DFT results

- BaMn(SeO4)2 (R-3), at 300 K: r²SCAN+U lattice thermal conductivity κL 1.9 W/(m K), lattice thermal conductivity without isotope scattering 1.9 W/(m K), lattice thermal conductivity including grain-boundary scattering (100 nm grains) 1.6 W/(m K), phonon thermal diffusivity 0.85 mm²/s, volumetric specific heat at constant volume 2.19 MJ/(m³ K), anharmonic linewidth/frequency (heat-capacity-weighted, %) 3.3
- Sr2Ca3As4 (P21/c), at 300 K: r²SCAN+rVV10 lattice thermal conductivity κL 1.6 W/(m K), lattice thermal conductivity without isotope scattering 1.6 W/(m K), lattice thermal conductivity including grain-boundary scattering (100 nm grains) 1.3 W/(m K), phonon thermal diffusivity 1.1 mm²/s, volumetric specific heat at constant volume 1.50 MJ/(m³ K), anharmonic linewidth/frequency (heat-capacity-weighted, %) 1.8
- CaZrGeO5 (P-1), at 600 K: r2SCAN lattice thermal conductivity κL 1.9 W/(m K), lattice thermal conductivity without isotope scattering 1.9 W/(m K), lattice thermal conductivity including grain-boundary scattering (100 nm grains) 1.8 W/(m K), phonon thermal diffusivity 0.65 mm²/s, volumetric specific heat at constant volume 2.87 MJ/(m³ K), anharmonic linewidth/frequency (heat-capacity-weighted, %) 7.6
- Nd4O4Se3 (Amm2), at 600 K: r2SCAN phononic part of the thermal conductivity for heat flow along the crystallographic a axis 2.9 W/(m K), phonon thermal conductivity along b 3.5 W/(m K), κ_lat (c axis) 1.4 W/(m K)
- chromium vanadium oxide Cr4V2O9 (P-3c1), at 300 K: r²SCAN+U lattice thermal conductivity κL 20 W/(m K), lattice thermal conductivity without isotope scattering 20 W/(m K), lattice thermal conductivity including grain-boundary scattering (100 nm grains) 12 W/(m K), phonon thermal diffusivity 6.6 mm²/s, volumetric specific heat at constant volume 3.05 MJ/(m³ K), anharmonic linewidth/frequency (heat-capacity-weighted, %) 0.84
- MnTiTeO6 (P-31c), at 300 K: r²SCAN+U phononic part of the thermal conductivity for heat flow along the crystallographic a axis 6.2 W/(m K), phonon thermal conductivity along b 6.2 W/(m K), κ_lat (c axis) 3.9 W/(m K)
- strontium nickel vanadium oxide SrNi2V2O8 (I41cd), at 600 K: r²SCAN+U phononic part of the thermal conductivity for heat flow along the crystallographic a axis 1.3 W/(m K), phonon thermal conductivity along b 1.3 W/(m K), κ_lat (c axis) 1.7 W/(m K)
- Mg2Cd2Te3Se (C2), at 300 K: r²SCAN+rVV10 lattice thermal conductivity κL 4.1 W/(m K), lattice thermal conductivity without isotope scattering 4.1 W/(m K), lattice thermal conductivity including grain-boundary scattering (100 nm grains) 1.9 W/(m K), phonon thermal diffusivity 3.3 mm²/s, volumetric specific heat at constant volume 1.23 MJ/(m³ K), anharmonic linewidth/frequency (heat-capacity-weighted, %) 1.5
- Al4VO7 (Cmcm), at 300 K: r²SCAN+U phononic part of the thermal conductivity for heat flow along the crystallographic a axis 15 W/(m K), phonon thermal conductivity along b 15 W/(m K), κ_lat (c axis) 20 W/(m K)
- barium tin phosphide Ba4SnP4 (P42/nmc), at 600 K: r²SCAN+rVV10 phononic part of the thermal conductivity for heat flow along the crystallographic a axis 0.90 W/(m K), phonon thermal conductivity along b 0.90 W/(m K), κ_lat (c axis) 0.85 W/(m K)
- copper beryllium gallium telluride CuBe2GaTe4 (I-42m), at 600 K: r²SCAN+rVV10 lattice thermal conductivity κL 9.3 W/(m K), lattice thermal conductivity without isotope scattering 9.5 W/(m K), lattice thermal conductivity including grain-boundary scattering (100 nm grains) 5.0 W/(m K), phonon thermal diffusivity 5.7 mm²/s, volumetric specific heat at constant volume 1.64 MJ/(m³ K), anharmonic linewidth/frequency (heat-capacity-weighted, %) 2.0
- intermetallic Sc2Zr3Fe2 (C2/m), at 300 K: r2SCAN (remark: metallic, and in good metals electrons carry most of the heat; the lattice part leaves out scattering by electrons, so may be too high) phononic part of the thermal conductivity for heat flow along the crystallographic a axis 4.7 W/(m K), phonon thermal conductivity along b 6.7 W/(m K), κ_lat (c axis) 5.2 W/(m K)
- CaSeO3 (P21/c), at 600 K: r2SCAN phononic part of the thermal conductivity for heat flow along the crystallographic a axis 1.3 W/(m K), phonon thermal conductivity along b 1.9 W/(m K), κ_lat (c axis) 1.8 W/(m K)
- calcium gallium nitride Ca3Ga2N4 (C2/c), at 600 K: r2SCAN phononic part of the thermal conductivity for heat flow along the crystallographic a axis 2.4 W/(m K), phonon thermal conductivity along b 2.5 W/(m K), κ_lat (c axis) 2.8 W/(m K)
- lithium chromium tin sulfide LiCrSnS4 (Imma), at 600 K: r2SCAN phononic part of the thermal conductivity for heat flow along the crystallographic a axis 5.0 W/(m K), phonon thermal conductivity along b 4.7 W/(m K), κ_lat (c axis) 4.5 W/(m K)
- barium calcium iron nitride BaCaFeN2 (C2/m), at 600 K: r2SCAN phononic part of the thermal conductivity for heat flow along the crystallographic a axis 3.6 W/(m K), phonon thermal conductivity along b 3.0 W/(m K), κ_lat (c axis) 2.8 W/(m K)
- chalcopyrite CuGaTe2 (I-42d), at 300 K: r²SCAN+rVV10 lattice thermal conductivity κL 13 W/(m K), lattice thermal conductivity without isotope scattering 13 W/(m K), lattice thermal conductivity including grain-boundary scattering (100 nm grains) 5.4 W/(m K), phonon thermal diffusivity 8.8 mm²/s, volumetric specific heat at constant volume 1.48 MJ/(m³ K), anharmonic linewidth/frequency (heat-capacity-weighted, %) 0.99 [experiment: thermal conductivity = 5.5 W/(m K) (polycrystal, 97% dense, 300 K, absolute steady-state method)]
- AcOCl (P4/nmm), at 600 K: r2SCAN lattice thermal conductivity κL 2.6 W/(m K), lattice thermal conductivity without isotope scattering 2.6 W/(m K), lattice thermal conductivity including grain-boundary scattering (100 nm grains) 2.2 W/(m K), phonon thermal diffusivity 1.4 mm²/s, volumetric specific heat at constant volume 1.87 MJ/(m³ K), anharmonic linewidth/frequency (heat-capacity-weighted, %) 3.6
- ordered Ge0.5Si0.5 (C2/m), at 300 K: r2SCAN lattice thermal conductivity κL 45 W/(m K), lattice thermal conductivity without isotope scattering 50 W/(m K), lattice thermal conductivity including grain-boundary scattering (100 nm grains) 11 W/(m K), phonon thermal diffusivity 28 mm²/s, volumetric specific heat at constant volume 1.63 MJ/(m³ K), anharmonic linewidth/frequency (heat-capacity-weighted, %) 0.38
- dysprosium copper tin selenide Dy3CuSnSe7 (P63), at 600 K: r2SCAN lattice thermal conductivity κL 0.42 W/(m K), lattice thermal conductivity without isotope scattering 0.42 W/(m K), lattice thermal conductivity including grain-boundary scattering (100 nm grains) 0.40 W/(m K), phonon thermal diffusivity 0.25 mm²/s, volumetric specific heat at constant volume 1.69 MJ/(m³ K), anharmonic linewidth/frequency (heat-capacity-weighted, %) 6.4
- Sr2FeAlO6 (P4/mmm), at 600 K: r²SCAN+U (remark: metallic, and in good metals electrons carry most of the heat; the lattice part leaves out scattering by electrons, so may be too high) lattice thermal conductivity κL 3.8 W/(m K), lattice thermal conductivity without isotope scattering 3.8 W/(m K), lattice thermal conductivity including grain-boundary scattering (100 nm grains) 3.3 W/(m K), phonon thermal diffusivity 1.1 mm²/s, volumetric specific heat at constant volume 3.53 MJ/(m³ K), anharmonic linewidth/frequency (heat-capacity-weighted, %) 5.6
- ScGa2AlO6 (C2/c), at 600 K: r2SCAN lattice thermal conductivity κL 6.0 W/(m K), lattice thermal conductivity without isotope scattering 6.0 W/(m K), lattice thermal conductivity including grain-boundary scattering (100 nm grains) 4.2 W/(m K), phonon thermal diffusivity 1.7 mm²/s, volumetric specific heat at constant volume 3.51 MJ/(m³ K), anharmonic linewidth/frequency (heat-capacity-weighted, %) 2.8
- La2ZnMnO6 (P21/c), at 300 K: r²SCAN+U lattice thermal conductivity κL 3.4 W/(m K), lattice thermal conductivity without isotope scattering 3.5 W/(m K), lattice thermal conductivity including grain-boundary scattering (100 nm grains) 2.5 W/(m K), phonon thermal diffusivity 1.2 mm²/s, volumetric specific heat at constant volume 2.82 MJ/(m³ K), anharmonic linewidth/frequency (heat-capacity-weighted, %) 2.8
- SrHg2O2Cl2 (P21/c), at 600 K: r2SCAN phononic part of the thermal conductivity for heat flow along the crystallographic a axis 0.68 W/(m K), phonon thermal conductivity along b 0.66 W/(m K), κ_lat (c axis) 0.62 W/(m K)
- MgAl2Te3Se (P1), at 600 K: r²SCAN+rVV10 lattice thermal conductivity κL 2.7 W/(m K), lattice thermal conductivity without isotope scattering 2.8 W/(m K), lattice thermal conductivity including grain-boundary scattering (100 nm grains) 1.8 W/(m K), phonon thermal diffusivity 2.0 mm²/s, volumetric specific heat at constant volume 1.33 MJ/(m³ K), anharmonic linewidth/frequency (heat-capacity-weighted, %) 1.9
- SiS2 (P21/c), at 600 K: r²SCAN+rVV10 phononic part of the thermal conductivity for heat flow along the crystallographic a axis 0.77 W/(m K), phonon thermal conductivity along b 2.3 W/(m K), κ_lat (c axis) 3.8 W/(m K)
- monoclinic LaS2, at 300 K: r2SCAN phononic part of the thermal conductivity for heat flow along the crystallographic a axis 2.9 W/(m K), phonon thermal conductivity along b 3.2 W/(m K), κ_lat (c axis) 2.8 W/(m K)
- Zr3WN6 (Cmc21), at 600 K: r2SCAN lattice thermal conductivity κL 3.5 W/(m K), lattice thermal conductivity without isotope scattering 3.5 W/(m K), lattice thermal conductivity including grain-boundary scattering (100 nm grains) 2.8 W/(m K), phonon thermal diffusivity 1.2 mm²/s, volumetric specific heat at constant volume 3.02 MJ/(m³ K), anharmonic linewidth/frequency (heat-capacity-weighted, %) 3.7
- CuMn2(PO4)2 (P-1), at 300 K: r²SCAN+U phononic part of the thermal conductivity for heat flow along the crystallographic a axis 7.8 W/(m K), phonon thermal conductivity along b 7.2 W/(m K), κ_lat (c axis) 6.5 W/(m K)
- YSiF7 (P21), at 600 K: r2SCAN phononic part of the thermal conductivity for heat flow along the crystallographic a axis 1.4 W/(m K), phonon thermal conductivity along b 1.8 W/(m K), κ_lat (c axis) 1.2 W/(m K)
- barium strontium zinc phosphide BaSrZnP2 (Cmc21), at 300 K: r²SCAN+rVV10 phononic part of the thermal conductivity for heat flow along the crystallographic a axis 2.4 W/(m K), phonon thermal conductivity along b 1.1 W/(m K), κ_lat (c axis) 1.5 W/(m K)
- alpha-NaFeO2-type SrHfN2 (R-3m), at 300 K: r2SCAN lattice thermal conductivity κL 7.0 W/(m K), lattice thermal conductivity without isotope scattering 7.0 W/(m K), lattice thermal conductivity including grain-boundary scattering (100 nm grains) 5.6 W/(m K), phonon thermal diffusivity 2.9 mm²/s, volumetric specific heat at constant volume 2.40 MJ/(m³ K), anharmonic linewidth/frequency (heat-capacity-weighted, %) 3.6